First-principles data

When hexagonal titanium ditelluride (No. 186) (biaxially strained by +4.5% in the (0001) plane) is calculated with r2SCAN+D3(BJ), the volume is 29.1 Å³/atom. In experiments on unstrained TiTe2 (P-3m1), the volume is 26.76 Å³/atom (diffraction).
When Pu2C3-type C₃Yb₂ is calculated with r²SCAN, the absorptive part ε2 of the interband dielectric function averaged from 800 to 2500 nm is 28.
We ran GGA-PBEsol on trigonal Co₂Fe₂NiPt (No. 164) and found that its volume is 11.6 Å³/atom.
When tetragonal CdHg₄Se₅ (No. 82) (biaxially strained by -1.5% in the (001) plane) is calculated with Stillinger-Weber (force field), the strain-induced change in total energy is 2.812 meV/atom and the mean in-plane stress (negative in compression) is -1.070 GPa.
We ran MACE-MPA-0 (machine-learned potential) on trigonal C₅NbSi₃Ti (No. 156) and found that its lowest zone-center optical phonon frequency (negative if imaginary) is 67.36 cm-1.
When orthorhombic Am₃AsSe₂ (No. 71) is calculated with r2SCAN+rVV10, the magnetic moment on the arsenic atom is -0.20 μ_B and the magnetic moment on the selenium atom is -0.11 μ_B.
When InMo3Te3 (P63/m) is calculated with r2SCAN+rVV10, the ⟨V_Bader⟩(In) is 27.8 Å^3, the ⟨V_Bader⟩(Mo) is 15.2 Å^3 and the ⟨V_Bader⟩(Te) is 34.6 Å^3.
We ran r2SCAN with HSE06 band edges on fluorine-site sulfur (SF) in cotunnite-type barium fluoride (multiplicity 4, Wyckoff letter c, fractional position 0.47, 0.25, 0.83) (remark: further charges may be stable) and found that its 300 K emission peak width (FWHM) for capture of a CBM electron by the 0 charge state is 0.61 eV.
When monoclinic BaNaSe₄Ta (No. 11) is calculated with r2SCAN+rVV10, the E_hull is 14 meV/atom, the E_coh per atom is 4.64 eV/atom, the density is 5.20 g/cm³ and the formation energy with SOC is -1.424 eV/atom.
When interstitial Sr in SrCaF4 (R-3m) is calculated with r2SCAN with HSE06 band edges (remark: further charges may be stable), the transition level ε(2+/+) measured from the VBM is 7.92 eV, the transition level ε(2+/+) measured down from the CBM is 1.12 eV, the transition level ε(+/0) measured from the VBM is 8.44 eV and the transition level ε(+/0) measured down from the CBM is 0.60 eV.
When cubic Au₂ScZn (No. 225) is calculated with r²SCAN, the compression modulus is 122 GPa.
When hexagonal Ba₃MgO₉Sb₂ (No. 194) is calculated with r²SCAN, the one-dimensional rms displacement of Ba atoms at 298 K is 0.085 Å, the one-dimensional rms displacement of Mg atoms at 298 K is 0.074 Å, the one-dimensional rms displacement of Sb atoms at 298 K is 0.059 Å and the one-dimensional rms displacement of O atoms at 298 K is 0.093 Å.